r²SCAN+rVV10 with HSE06 band edges gives Mg$_{Zn}$ in La$_2$MgTe$_5$Zn (Cmc2$_1$) (at the defect's most favorable μ limit) a defect formation energy with E$_F$ halfway between the VBM and CBM of 0.21 eV. hybrid DFT (HSE06) gives Al$_2$InIr$_2$NiTi$_3$ (Amm2) a computed energy band gap of 0.00 eV. hybrid DFT (HSE06) gives BaF$_6$MnZn(10$\bar{1}$0) (P312) (outermost layer 2 F, subsurface Mn, from the bulk band edges) an E$_{vac}$ − E$_{CBM}$ of 1.85 eV. hybrid DFT (HSE06) gives ordered Hf$_{0.5}$Zr$_{1.5}$S$_3$(010) (C2/m) (21.3-Å-thick slab) (remark: doubtful: it includes the strain energy of another functional's geometry) a γ$_{surf}$ of 0.65 J m-2. DFT (r2SCAN) gives Sr2Ag3Sn6 (P-62m) an interband imaginary permittivity ε″ at 0.5 eV of 87, an interband imaginary permittivity ε″ at 0.75 eV of 66, an interband imaginary permittivity ε″ at 1 eV of 36, an interband imaginary permittivity ε″ at 1.25 eV of 27, an interband imaginary permittivity ε″ at 1.5 eV of 29 and an interband imaginary permittivity ε″ at 2 eV of 23. SOGGA gives YPd2Sn (Fm-3m) (at 10 GPa) (remark: without LO-TO splitting) a highest phonon wavenumber at q = 0 (without LO–TO splitting) of 202 cm⁻¹. DFT (r2SCAN) predicts that Ca2BiO4 (Pbam) has a nearest-neighbour bond length d(Bi–O) of 2.21 Å and a nearest-neighbour bond length d(Ca–O) of 2.35 Å. MS-B86bl predicts that Cl$_4$K$_2$Ni (P4/mmm) has a computed energy band gap of 0.93 eV. DFT (r2SCAN) gives Ba3Ga2(HPO3)6 (R-3) an EFG tensor eigenvalue V$_{zz}$ for Ba of -10.5 ×10²¹ V/m², an EFG asymmetry parameter η at the Ba site of 0.80, a size of the Ba NMR quadrupolar coupling C$_Q$ of 59.9 MHz and a maximum barium nuclear quadrupole resonance (NQR) frequency of 33.0 MHz. vdW-DF-C09 predicts that rock-salt SbSn (Fm$\bar{3}$m) has a transverse acoustic velocity v$_T$ in polycrystalline form of 1.993 km/s and a Debye temperature from elastic constants of 215.2 K. In the lab, SbSn (rhombohedral, incommensurately modulated superlattice, R-3m) shows a Debye temperature of 208 K (calorimetric, specific heat). r²SCAN+rVV10 with HSE06 band edges gives V$_{Se}$ in AgAsGa$_2$Se$_2$ (I$\bar{4}$m2) (at the defect's most favorable μ limit) a defect formation energy with E$_F$ halfway between the VBM and CBM of 1.68 eV. hybrid DFT (HSE06) predicts that Au$_2$MgScSi$_2$ (P$\bar{6}$m2) has an electronic density of states near the Fermi level (within about 0.4 eV) of 0.252 states/eV per atom. DFT (r2SCAN) gives W6Mn7 (R-3m) a volume of 13.7 Å^3/atom. hybrid DFT (HSE06) gives neutral V$_{Hf}$ (site 1 of 2) in Al$_3$C$_3$Hf$_4$Ta$_2$ (C2/c) (24 atoms per supercell) an electronic density of states near the Fermi level (within about 0.4 eV) of 0.329 states/eV per atom. r²SCAN+U gives La3AgFe4O12 (Pm) a net magnetic moment μ of 0.00 μB per atom. optB88-vdW gives Cl$_6$GaLuRb$_2$ (R$\bar{3}$) a volume of 30.9 Å^3/atom. r²SCAN+rVV10 gives AsO$_2$ (Pnma) a κ$_L$ along the highest-κ direction at room temperature (r2SCAN, BTE) of 4.14 W/m-K. DFT (r2SCAN) predicts that Bi$_6$O$_{18}$RuTi$_3$ (P1) has a density of states at the Fermi level of 0.16 per eV per atom. DFT (r2SCAN) predicts that Li$_2$O$_8$W$_2$Zn (P$\bar{1}$) (calculated at 300 K) has an upper cut-off frequency enclosing 50% of the integrated spectral thermal conductivity κ(ω) for 100 nm grains of 72 cm⁻¹ and an upper cut-off frequency enclosing 90% of the integrated spectral thermal conductivity κ(ω) for 100 nm grains of 364 cm⁻¹. DFT (r2SCAN) predicts that In$_4$TaTi$_5$ (P4/mmm) has an In 5p electron count per atom (filled states) of 2.5 and an occupied In 5p band center relative to the Fermi level of -3.20 eV. DFT (r2SCAN) gives B$_4$Cr$_2$Mo (Immm) a largest sphere-integrated spin magnetic moment of 1.70 μB. DFT (r2SCAN) predicts that a Be/Si(111) stack has an interfacial energy of 1.28 J m-2. PET-OMat-S (machine-learned potential) predicts that Al3NPAs (Imm2) (-2% biaxial strain in the (001) plane) has a strain energy of 6.280 meV per atom and a mean in-plane stress σ$_∥$ (positive = tensile) of -2.725 GPa. DFT (r2SCAN) predicts that AuCoSc$_3$ (Fmmm) has a net magnetic moment μ of 0.00 μB per atom. DFT (r2SCAN) gives Hf2TiC3 (P-3m1) a r.m.s. amplitude of thermal vibration of Hf along the c-axis at T = 298 K of 0.047 Å, a root-mean-square displacement of hafnium perpendicular to the c axis at 298 K of 0.044 Å, a r.m.s. amplitude of thermal vibration of Ti along the c-axis at T = 298 K of 0.050 Å, a root-mean-square displacement of titanium perpendicular to the c axis at 298 K of 0.057 Å, a r.m.s. amplitude of thermal vibration of C along the c-axis at T = 298 K of 0.058 Å and a root-mean-square displacement of carbon perpendicular to the c axis at 298 K of 0.058 Å. DFT (r2SCAN) predicts that CuFe$_2$InSe$_4$ (I$\bar{4}$2m) has a shear elastic modulus of 20.4 GPa, a tensile modulus of 55.1 GPa, a Poisson's ratio ν of 0.35, a ρ$_{calc}$ of 5.36 g/cm3, a B of 61.1 GPa and a Ranganathan–Ostoja-Starzewski anisotropy index of 1.4. DFT (r2SCAN) predicts that HoRhSi (Pnma) has a bulk modulus of 137 GPa. hybrid DFT (HSE06) gives AuCuNb₂S₄ (P-3m1) a computed smallest direct band-gap energy E$_g$,dir of 1.26 eV, a computed band gap with SOC of 0.30 eV and a computed direct gap E$_g$,dir with spin-orbit coupling included of 1.27 eV. r²SCAN+U gives CoLa$_2$O$_5$ (Pnma) an EFG tensor eigenvalue V$_{zz}$ for Co of -9.70 ×10²¹ V/m², an EFG asymmetry parameter η at the Co site of 0.92, a size of the Co NMR quadrupolar coupling C$_Q$ of 98.5 MHz and a maximum cobalt nuclear quadrupole resonance (NQR) frequency of 19.2 MHz. r²SCAN+rVV10 predicts that rhombohedral Ni$_3$S$_2$(10$\bar{1}$1) on cubic SrN$_2$O$_6$(100) has a d$_{min}$ (film–substrate) of 2.08 Å and a potential step due to the interface dipole of 0.134 eV. DFT (r2SCAN) gives Ba3P6O6N8 (P-3) a Bader volume averaged over Ba sites of 23.7 Å3, a Bader volume averaged over P sites of 3.2 Å3, a Bader volume averaged over O sites of 15.2 Å3 and a Bader volume averaged over N sites of 15.0 Å3. r²SCAN+rVV10 shifted to the HSE06 gap gives C$_9$H$_8$N$_4$ (P4$_2$/n) an ordinary refractive index at 589 nm of 1.64 and a refractive index n in the crystallographic c direction at λ = 589 nm of 1.66.